{"formula": "monoclinic Nb2ThMnO8", "sg": "C2, No. 5", "xc": "r²SCAN+U", "computed bandgap energy [eV]": 3.70}
{"formula": "orthorhombic germanium(II) fluoride (GeF2)", "sg": "P212121, No. 19", "case": "+4.5% uniaxial strain along [001]", "xc": "rev-vdW-DF2", "harmonic mean of the directional hole effective masses [mₑ]": 2.381, "strain energy [meV/atom]": 1.722, "axial stress under uniaxial loading (tensile positive) [GPa]": 1.097}
{"formula": "B2 CoAl", "sg": "Pm-3m", "case": "+1.5% uniaxial strain along [110]", "xc": "r²SCAN", "lowest optical phonon frequency at Γ (imaginary shown as negative) [cm-1]": 330.8}
{"formula": "rhombohedral BiSbSeTe2", "sg": "R3m, No. 160", "case": "2D form, 3 layers", "xc": "PET-OMat-S+D3(BJ) (machine-learned potential)", "cleavage energy [J/m2]": 0.41}
{"formula": "MoO3", "sg": "Cmcm", "lab value": "MoO3 (orthorhombic alpha-MoO3, Pnma): band gap = 3.2 eV", "xc": "HSE", "computed bandgap energy [eV]": 2.68}
{"formula": "trigonal MoMgBa2O6", "sg": "P-3m1, No. 164", "lab value": "MoMgBa2O6 (Fm-3m): band gap = 2.7 eV (powder, diffuse reflectance)", "xc": "r²SCAN", "computed bandgap energy [eV]": 2.58}
{"formula": "hexagonal AlPt3Sc3Si2", "sg": "P-62m, No. 189", "case": "compare: mixture", "xc": "GGA-PBEsol", "PBEsol equilibrium volume [Å3/atom]": 16.19, "E_f (PBEsol) [eV/atom]": -1.203}
{"formula": "tetragonal Co2LaB2", "sg": "I4/mmm, No. 139", "lab value": "resistivity = 70 μΩ cm (polycrystal, 300 K, DC four-probe)", "xc": "GGA-PBEsol", "lowest optical phonon frequency at Γ (imaginary shown as negative) [cm-1]": 126.3, "phonon resistivity ρph perpendicular to c at room temperature [μΩ·cm]": 25.08, "300 K lattice-scattering resistivity along c [μΩ·cm]": 15.73, "electron-phonon coupling strength λ": 0.326, "mean free path of electrons at room temperature [nm]": 7.254}